crystal	space group	system	measured	functional	remark	result
Nb6PtCu	Pm-3	-	-	DFT-r2SCAN	-	density of states at the Fermi level 1.19 per eV per atom
Cu3Au-type PtCu3	-	-	-	BLYP	without LO-TO splitting	top zone-centre optical mode 211 cm-1
Hg(OH)F	P212121	-	-	DFT-r2SCAN	-	O–H nearest-neighbor distance 1.01 Å; H–F nearest-neighbor distance 1.49 Å; Hg–O nearest-neighbor distance 2.11 Å
bilayer Al2Si4O11	-	-	-	r²SCAN+rVV10	-	energy per unit area required to separate the layers 0.237 J/m2; ks 24.4 GPa/nm; spacing between the closest atomic planes of the two layers 2.42 Å
BaAu2Ge	I-4m2, No. 119	-	-	DFT-r2SCAN	-	4p-projected electron count per Ge site in the occupied bands 3.6; band center ε_4p − EF of occupied Ge states -2.62 eV
amorphous Zr36La26Si26Ti12 oxide	-	-	-	r²SCAN+rVV10	a learned potential made the glass; this method failed its lab check; its conductivities tend to be low	κAF(300 K) 0.775 W/(m K); heat diffusivity at 300 K 0.347 mm²/s
TiV3C	Pnma, No. 62	-	-	DFT-r2SCAN	-	ε″ (interband, 3 eV) 22; ε″ (interband, 5 eV) 10
CuAgS4O10	P-1	on the lattice of CuAgSe4O10	-	MACE-MPA-0+D3(BJ) (machine-learned potential)	-	wavenumber of the lowest-lying optical phonon at the Brillouin zone centre (negative if imaginary) 19.47 cm-1
Zr9S2	I41/amd, No. 141	for T = 300 K	-	DFT-r2SCAN	-	frequency ω at which the normalized cumulative κL of 100 nm grains reaches 50% 58 cm-1; frequency ω at which the normalized cumulative κL of 100 nm grains reaches 90% 135 cm-1
CsNbSe3	Cmc21, No. 36	-	-	r²SCAN+rVV10	-	hole effective mass along b 0.81 m_0; effective mass of holes in the c direction 0.81 m_0; a-axis hole effective mass 0.88 m_0
delta′-dititanium nitride (1 1 0) surface	-	terminated by a half layer of Ti2N, with Ti2N beneath	-	DFT-r2SCAN	-	N surface-atom displacement along the outward normal, referenced to the slab center -0.12 Å; Ti surface-atom displacement along the outward normal, referenced to the slab center -0.32 Å
Hf3C2Sb	P63/mmc, No. 194	+1.5% equibiaxial strain in (0001), other strain components zero	-	DFT-r2SCAN	-	average nearest-neighbor distance 2.414 Å; shortest Hf nearest-neighbour distance 2.266 Å; longest center-to-vertex distance in the Hf coordination polyhedron 2.401 Å
Sr5Cu2O8	I4/mmm	Ca substituting for Sr (site 2 of 2), 1 in 15	-	SevenNet-l3i5 (machine-learned potential)	-	energy of substitution -0.19 eV
AgZn2GaSe4	I-42m, No. 121	-	-	DFT-r2SCAN	-	crystallographic density Dx 5.45 g cm⁻³; energy relative to competing phases 9 meV atom⁻¹; E_coh per atom 3.03 eV/atom
ordered In0.5Al0.5N	Pna21, No. 33	antisite N on the In sublattice, in equilibrium with the competing phases the host would decompose into	-	r²SCAN with HSE06 band edges	-	E_form (EF at midgap) 6.78 eV
ordered Ta0.5Nb0.5Te2	P-6m2, No. 187	-	-	r²SCAN+rVV10	-	5d-projected electron count per Ta site in the occupied bands 4.0; band center ε_5d − EF of occupied Ta states -2.42 eV; 4d-projected electron count per Nb site in the occupied bands 4.2; band center ε_4d − EF of occupied Nb states -2.33 eV; 5s-projected electron count per Te site in the occupied bands 1.8; band center ε_5s − EF of occupied Te states -11.17 eV
Cr0.25Ti0.75N	Fm-3m, No. 225	random solid solution	-	DFT-r2SCAN	-	heat of formation -1.64 eV/atom
D019 Ni3Sn	-	-	band gap = 0 eV (a metal, no gap)	HSE12	-	calculated band gap 0.00 eV
CoUS3	Pnma, No. 62	-	-	DFT-r2SCAN	-	resistivity × MFP, worst axis 158 ×10⁻¹⁶ Ω m²; degree of transport spin polarisation 100 %
Ca5Cu	C2/m, No. 12	-	-	DFT-r2SCAN	-	principal component of the electric field gradient at the copper site -3.67 ×10²¹ V/m²; ηQ(Cu) 0.39; modulus of the copper nuclear quadrupole coupling e²Qq/h 19.5 MHz; frequency of the uppermost Cu NQR line 10.0 MHz
K2Hg3Ge2Se8	Aea2, No. 41	-	-	r²SCAN+rVV10 shifted to the HSE06 gap	-	refractive index extrapolated to infinite wavelength 2.52; clamped-ion dielectric permittivity ε(∞) 6.35; real refractive index (589 nm) 2.77; static electronic birefringence 0.305; birefringence at 589 nm 0.368; direct optical absorption onset E_onset at 1 μm⁻¹ 2.48 eV
Cr3B7O13Cl	F-43c, No. 219	-	-	r²SCAN+U and HSE06	-	clamped-ion dielectric permittivity ε(∞) 3.21; ε_ion 10.9; refr. index 1.79; Δn 0.000; R (below Eg) 0.080; electronic polarisability 22.5 Å³ per formula unit
Ca3Zn2Ge3	Cmcm, No. 63	-	-	DFT-r2SCAN	-	ε″ (interband, 3 eV) 20; ε″ (interband, 5 eV) 6.3
Sc4MoSi3	I4/mcm, No. 140	-	-	DFT-r2SCAN	-	CIELAB lightness 74; a* 2; b* (CIELAB color) 0.00; CIELAB chroma 2